DFT results

Task: estimate the r²SCAN result for ScNb4GaSi2 (space group C2/m).
Answer: cell volume per atom 17 Å^3/atom

Task: estimate the LDA result for KLaCu2Sb2 (space group Pnnm).
Answer: cell volume per atom 24 Å^3/atom

Q: What does r²SCAN+rVV10 give for CsAg2PS4 (space group C2)?
A: The cell volume per atom is 25 Å^3/atom.

Q: What does r²SCAN give for the potassium lead chromium oxide K2PbCr2O8 (space group R-3m)?
A: The cell volume per atom is 15 Å^3/atom.

Q: What does r²SCAN give for Ca2MgTl (space group Fm-3m)?
A: The cell volume per atom is 29 Å^3/atom.

Q: What does PBE give for CaSiP (space group P-6m2)?
A: The cell volume per atom is 21 Å^3/atom.

Task: estimate the r²SCAN result for the actinium copper germanide Ac3Cu2Ge4 (space group C2/m).
Answer: cell volume per atom 24 Å^3/atom

Task: estimate the r²SCAN result for the lead manganese fluoride PbMnF6 (space group Fm-3m).
Answer: cell volume per atom 19 Å^3/atom

Task: estimate the r²SCAN+rVV10 result for ZrGeTe3Se (space group Pnma).
Answer: cell volume per atom 29 Å^3/atom

Q: What does PW91 give for ordered Sc0.25Ga0.25Al0.5N (space group P-42m)?
A: The cell volume per atom is 12 Å^3/atom.

Q: What does r²SCAN give for the lutetium osmium silicide LuOs2Si2 (space group I4/mmm)?
A: The cell volume per atom is 16 Å^3/atom.

Q: What does PET-OMAD-S (machine-learned potential) give for lanthanum iodide (space group Fm-3m)?
A: The cell volume per atom is 34 Å^3/atom.

Task: estimate the r²SCAN+SOC result for InB2N2P (space group P3m1).
Answer: cell volume per atom 11 Å^3/atom

Q: What does vdW-DF2 give for ScB3N4 (space group C2/m)?
A: The cell volume per atom is 10 Å^3/atom.

Measurements on BN (F-43m) at ambient pressure find a volume of 5.91 Å³/atom (diffraction).
Task: estimate the WC result for zincblende boron nitride (under 8 GPa pressure).
Answer: cell volume per atom 6 Å^3/atom

Q: What does r²SCAN+rVV10 give for intermetallic LiInBi2 (space group P4/mmm)?
A: The cell volume per atom is 27 Å^3/atom.

Experiment gives K2Te3 (Pnma) a volume of 37.70 Å³/atom (diffraction).
Task: estimate the r²SCAN+rVV10 result for potassium tritelluride (space group Immm).
Answer: cell volume per atom 36 Å^3/atom

When NaF (Fm-3m) is measured, the volume is 12.49 Å³/atom (341 K, diffraction).
Q: What does PBE give for rocksalt sodium fluoride (space group Fm-3m)?
A: The cell volume per atom is 13 Å^3/atom.

In experiments on LiH2BrO (Cmcm), the volume is 12.80 Å³/atom (diffraction).
Task: estimate the PBE result for LiBr·H2O (space group Pmma).
Answer: cell volume per atom 13 Å^3/atom

Q: What does r²SCAN+rVV10 give for Ba7O4I6 (space group C2/m)?
A: The cell volume per atom is 34 Å^3/atom.

Experiment gives LaAuGe (P63mc) a volume of 23.45 Å³/atom (diffraction).
Task: estimate the r²SCAN result for LaAuGe (space group P63mc).
Answer: cell volume per atom 24 Å^3/atom

Measurements on unstrained NaMgAs (P4/nmm) find a volume of 23.18 Å³/atom (diffraction).
Q: What does SevenNet-0+D3(BJ) (machine-learned potential) give for NaMgAs (space group P4/nmm) (+2.4% biaxial strain in the (001) plane)?
A: The cell volume per atom is 23 Å^3/atom.

Q: What does r²SCAN give for CaCd3Ge4P8 (space group P-4)?
A: The cell volume per atom is 23 Å^3/atom.

Task: estimate the PBEsol result for RbS3Cl (space group R3m).
Answer: cell volume per atom 29 Å^3/atom